crystal	symmetry	system	theory	remark	result	experimental value
orthorhombic FeNi2	#65	-	r²SCAN	-	r²SCAN-calculated μ_0M_s 1.58 T; μ0H_a (r2SCAN, self-consistent) 0.3 T; upper bound on (BH)_max from self-consistent r2SCAN 296 kJ/m³; magnetic hardness parameter κ (self-consistent r2SCAN) 0.30	-
cubic MnCo	#221	-	phonons alone in PBEsol, with the spins held in order, at 300 K	-	phonon-limited electron mean free path at room temperature 21.6 nm; phonon contribution to the electrical resistivity at room temperature 7.52 μΩ·cm	-
RaSrCaSeO6	F-43m	-	HSE06	-	calculated smallest valence-to-conduction band separation at the same k-point 4.25 eV; bandgap calculated with spin–orbit coupling (SOC) 4.24 eV; calculated SOC-corrected minimum direct gap 4.24 eV	-
orthorhombic YScGa	#62	-	r²SCAN	-	gallium electric field gradient (Vzz) -1.86 ×10²¹ V/m²; EFG asymmetry parameter η at the Ga site 0.24; magnitude of the Ga quadrupole coupling constant 7.69 MHz; highest nuclear quadrupole resonance frequency of gallium 3.88 MHz	-
monoclinic Sr2Ni(BO3)2	#12	-	HSE06	-	size of the largest magnetic moment inside any nickel atomic sphere 1.74 Bohr magnetons	-
rhombohedral Pd3Te8	#148	-	r²SCAN	-	ρ 7.89 g/cc; decomposition energy ΔEd (compound minus competing phases) 42 meV per atom; cohesive energy (E_coh) 3.00 eV/atom; DOS(EF) 0.48 per eV per atom	-
LiYAuGa	F-43m	-	HSE06	-	average DOS within approximately ±0.2 eV of the Fermi level 0.436 states/eV per atom; shear modulus (VRH average) 8.84 GPa; E_VRH 25.37 GPa; elastic constant C11 71.37 GPa; elastic constant C12 61.66 GPa; elastic constant C44 13.19 GPa	-
Zn4NiSe5	P1	-	r²SCAN	-	modulus of rigidity 25.4 GPa; E-modulus 67.4 GPa; ν 0.32; ρ 5.32 g/cc; bulk modulus 64.0 GPa; universal elastic anisotropy (AU) 1.0	-
orthorhombic SrCa3Ge2	#26	-	r²SCAN	-	elastic tensor component C44 21.8 GPa; elastic tensor component C55 31.6 GPa; elastic tensor component C66 22.9 GPa	-
orthorhombic Sr2VO4Cl	#57	at a temperature of 300 K	r²SCAN	-	Λ_median of heat-carrying phonons 11 nm; κ-weighted median phonon speed 2.2 km/s; median lifetime of heat-carrying phonons 4.8 ps	-
tetragonal TiPt3Zn2	#123	-	r²SCAN	-	Fermi-level DOS including spin-orbit effects 0.34 per eV per atom; binding energy per atom relative to free atoms (SOC included) 4.59 eV/atom	-
triclinic Li2PdP4O12	#2	-	r²SCAN	-	E_form -2.2 eV/atom	-
L12 PdCu3	#221	+1.5% [110] uniaxial strain	EAM (force field)	-	atomic volume 13 Å³/atom	unstrained PdCu3 (Pm-3m): volume = 12.56 Å³/atom (diffraction)
trigonal NaBaAsO4	#156	-	r²SCAN	-	formation energy relative to the convex hull 17 meV per atom; cohesive energy (E_coh) 4.73 eV/atom; ρ 4.66 g/cc	-
FeB-type YPt	Pnma	(100) surface, ending in Pt over Y	r²SCAN	-	outward relaxation of surface Pt atoms relative to the slab center -0.23 Å	-
orthorhombic calcium zinc oxysulfide	#62	-	r²SCAN	-	⟨q_Bader⟩(Ca) 1.55 e; ⟨q_Bader⟩(Zn) 1.11 e; ⟨q_Bader⟩(O) -1.37 e; ⟨q_Bader⟩(S) -1.30 e	-
YMgAlS4	Imma	-	r²SCAN	-	Frohlich constant for electrons 1.09; binding energy of the electron polaron 52 meV; polaron-renormalized electron effective mass 0.44 m0; Fröhlich coupling constant α for holes 2.08; E_bind of the hole polaron 101 meV; average LO phonon energy 47 meV	-
sellaite (magnesium fluoride)	-	S on the F site (S_F)	HSE06	further charges may be stable	(3+/+) defect level above the top of the valence band 2.71 eV; (3+/+) defect level below the bottom of the conduction band 6.77 eV; (+/0) defect level above the top of the valence band 3.07 eV; (+/0) defect level below the bottom of the conduction band 6.40 eV; (0/−) defect level above the top of the valence band 5.66 eV; (0/−) defect level below the bottom of the conduction band 3.81 eV	-
rhombohedral Bi16Te3	#166	-	r2SCAN+rVV10	-	modulus of rigidity 18.4 GPa; E-modulus 47.1 GPa; ν 0.28; ρ 9.24 g/cc; bulk modulus 33.6 GPa; universal elastic anisotropy (AU) 2.2	-
melilite-type Sr2ZnGe2O7	-	-	r2SCAN shifted to the HSE06 gap	-	optical absorption edge at 1 μm⁻¹ (direct transitions only) 5.06 eV; calculated E_onset − Eg 0.02 eV; optical absorption edge at 10 μm⁻¹ (direct transitions only) 5.96 eV; direct-transition absorption coefficient α(589 nm) 0.00 per μm; ideal solar cell efficiency for a 0.5 μm thick absorber with direct absorption only 0.0 %	-
orthorhombic lanthanum sesquisulfide	#62	-	HSE06 + SOC	-	intrinsic conductivity per unit relaxation time (σ/τ) at T = 900 K 0.00018 ×10¹⁸ per Ω m s	-
monoclinic BiAs3S6	#11	(10-2) facet, outermost layer Bi, subsurface S	r2SCAN+rVV10	-	mean of the two principal surface stresses (tension positive) 0.0 N/m	-
rhombohedral MgSc2HfS6	#146	holes in the valence band	HSE06 + SOC	-	maximum S²σ/τ at room temperature 6.9 ×10¹⁰ W/(m K² s); maximum S²σ/τ at 600 K 22 ×10¹⁰ W/(m K² s); maximum S²σ/τ at 900 K 37 ×10¹⁰ W/(m K² s)	-
stillwellite-type barium borophosphate	-	-	r²SCAN	-	frequency of the highest phonon mode 1249 1/cm; frequency of the highest longitudinal optical (LO) mode at the Γ point 1249 1/cm; mean vibrational frequency 528 1/cm; Debye temperature ΘD based on the mean phonon frequency ⟨ω⟩ 1014 K; max. phononic bandgap width 44 1/cm; ZPVE 98.3 meV per atom	-
La2TaNbS8	C2	-	PBEsol	-	electron band mass 0.43 m0	-
monoclinic ZnAl2SnO6	#8	-	r2SCAN+rVV10	-	atomic volume 10 Å³/atom	-
monoclinic MnGe2F6	#15	-	r2SCAN+U	-	ρ 3.87 g/cc	-
orthorhombic V5B2S2	#64	-	PBEsol	-	modulus of rigidity 136 GPa; E-modulus 338 GPa	-
tetragonal Na6CuCl8	#139	-	r2SCAN shifted to the HSE06 gap	-	long-wavelength refractive index 1.60; clamped-ion dielectric permittivity ε(∞) 2.57; real refractive index (589 nm) 1.63; static electronic birefringence 0.024; birefringence at 589 nm 0.027; optical absorption edge at 1 μm⁻¹ (direct transitions only) 3.03 eV	-
rhombohedral LiBaB9O15	#167	-	r²SCAN	-	atomization energy per atom 6.59 eV/atom	-
orthorhombic Ca2GaSn	#38	-	r²SCAN	-	Fermi-level DOS projected onto Ca 3d orbitals (per eV per Ca atom) 0.23; Fermi-level DOS projected onto Ga 4s orbitals (per eV per Ga atom) 0.013; Fermi-level DOS projected onto Ga 4p orbitals (per eV per Ga atom) 0.39; Fermi-level DOS projected onto Sn 5s orbitals (per eV per Sn atom) 0.003; Fermi-level DOS projected onto Sn 5p orbitals (per eV per Sn atom) 0.18	-
hexagonal ZrPdIn	#194	-	r²SCAN	-	perceptual lightness L* 79; redness (a*) 1; CIE b* 3; chroma in the CIE L*a*b* colour space 3	-